Calculated properties

Crystal & Symmetry & System & Theory & Remark & Result & experiment \\
\hline
tetragonal Al3NAs2 & I-4m2 & - & DFT-LDA & - & computed smallest direct gap 0.272 eV & - \\
trigonal In2Ga2PSb3 & P3m1 & (0001) in-plane biaxial strain of -1.6% & r2SCANh & doubtful & computed smallest direct gap 0.224 eV & - \\
Mg2Zn2SSe3 & P3m1 & +1% uniaxial strain along [11-20] & DFT (PBEsol) & - & computed smallest direct gap 1.476 eV & - \\
rhombohedral MgHfN2 (magnesium hafnium nitride) & R-3m & -1.5% [0001] uniaxial strain, lateral dimensions fixed & r2SCAN meta-GGA & - & computed smallest direct gap 2.789 eV & - \\
tetragonal Li2AlH5 (lithium aluminum hydride) & P4/mmm & - & HSE06 hybrid DFT & - & computed smallest direct gap 3.079 eV & - \\
trigonal RbKNaSb (rubidium potassium sodium antimonide) & P-3m1 & - & HSE06 hybrid DFT & - & computed smallest direct gap 0.896 eV & - \\
tetragonal Ag2InGaTe4 (silver indium gallium telluride) & I-4 & at p = 8 GPa & HSEsol & - & computed smallest direct gap 1.533 eV & AgGa0.5In0.5Te2 (alloy, I-42d): band gap 1.14 eV (film, optical absorption) \\
tetragonal CdAs2 (cadmium arsenide) & P41212 & (0 0 1) surface plane, film 5.1 angstroms in thickness & r2SCAN+D3(BJ) & - & computed smallest direct gap 1.735 eV & - \\
Sr2CdSeO6 & Fm-3m & - & HSE06 hybrid DFT & - & computed smallest direct gap 2.268 eV; shear modulus (Hill average) 61.32 GPa; Young's modulus (Hill average) 160.3 GPa; elastic constant C11 251.4 GPa; elastic constant C12 82.08 GPa; elastic constant C44 49.31 GPa & - \\
tetragonal K2TeBrCl5 & I4mm & uniaxial [100] strain of -2.4% & r2SCAN meta-GGA & - & computed smallest direct gap 2.794 eV & - \\
orthorhombic C4H10N2O2 & Pnma & under biaxial strain of +1.6% in the (100) plane, other dimensions fixed & r2SCAN+D4 & - & computed smallest direct gap 4.789 eV & - \\
C18H15NO2 & P21 & - & r2SCAN+D4 & doubtful: the cell isn't fully relaxed & computed smallest direct gap 3.331 eV & - \\